r²SCAN+rVV10 run on triclinic calcium tetrahydroxyborate (space group P-1) (remark: without LO-TO splitting) finished: highest zone-center phonon frequency = 3752 cm-1
DFT (PBEsol) run on orthorhombic ordered In0.2Al0.8N (space group Imm2) (remark: without LO-TO splitting) finished: highest zone-center phonon frequency = 768 cm-1
r²SCAN+D3(BJ) run on orthorhombic elemental sulfur (space group Cmme) (remark: without LO-TO splitting) finished: highest zone-center phonon frequency = 749 cm-1; vs experimental value: S (Fddd): highest zone-centre phonon = 476.8 cm⁻¹ (vibrational spectroscopy below 20 K)
SevenNet-l3i5+D3(BJ) (machine-learned potential) run on Ca2CdTeO6 (space group R3) (remark: without LO-TO splitting) finished: highest zone-center phonon frequency = 678 cm-1
r²SCAN+D3(BJ) run on cubic boron nitride (space group F-43m), +1% uniaxial deformation along [001] (remark: without LO-TO splitting) finished: highest zone-center phonon frequency = 1046 cm-1; vs experimental value: unstrained BN (zinc blende (cubic), F-43m): highest zone-centre phonon = 1056 cm⁻¹ (Raman scattering)
r²SCAN+rVV10 run on FeOCl-type zirconium nitride iodide (remark: without LO-TO splitting) finished: highest zone-center phonon frequency = 637 cm-1
EAM (force field) run on orthorhombic Pt4CoFe5 (space group Cmmm) (remark: without LO-TO splitting) finished: highest zone-center phonon frequency = 255 cm-1
r²SCAN+U run on orthorhombic FeSr2BaO5 (space group Immm) (remark: has imaginary modes; without LO-TO splitting) finished: highest zone-center phonon frequency = 539 cm-1
PET-OMat-S (machine-learned potential) run on Ti2Co2Al (space group Immm) (remark: without LO-TO splitting) finished: highest zone-center phonon frequency = 390 cm-1
r²SCAN+U run on trigonal Mn5Mg7O12 (space group P3m1) (remark: without LO-TO splitting) finished: highest zone-center phonon frequency = 676 cm-1
BEEF-vdW run on Ge2SSe (space group I41/amd) (remark: without LO-TO splitting) finished: highest zone-center phonon frequency = 174 cm-1
PBEsol+U run on Sr2CuO3 (space group Immm) (remark: without LO-TO splitting) finished: highest zone-center phonon frequency = 540 cm-1
DFT (PBEsol) run on cubic cobalt distannide (space group Fm-3m), -1% isotropic strain within the (001) plane (remark: without LO-TO splitting) finished: highest zone-center phonon frequency = 191 cm-1
MACE-MPA-0 (machine-learned potential) run on monoclinic ScYGe2O7 (space group C2), -0.8% isotropic strain within the (001) plane (remark: without LO-TO splitting) finished: highest zone-center phonon frequency = 837 cm-1
r2SCAN meta-GGA run on rhombohedral Hf2Mg3 (space group R-3m) (remark: without LO-TO splitting) finished: highest zone-center phonon frequency = 254 cm-1
rVV10 run on orthorhombic CdPbS2 (space group Amm2) (remark: without LO-TO splitting) finished: highest zone-center phonon frequency = 229 cm-1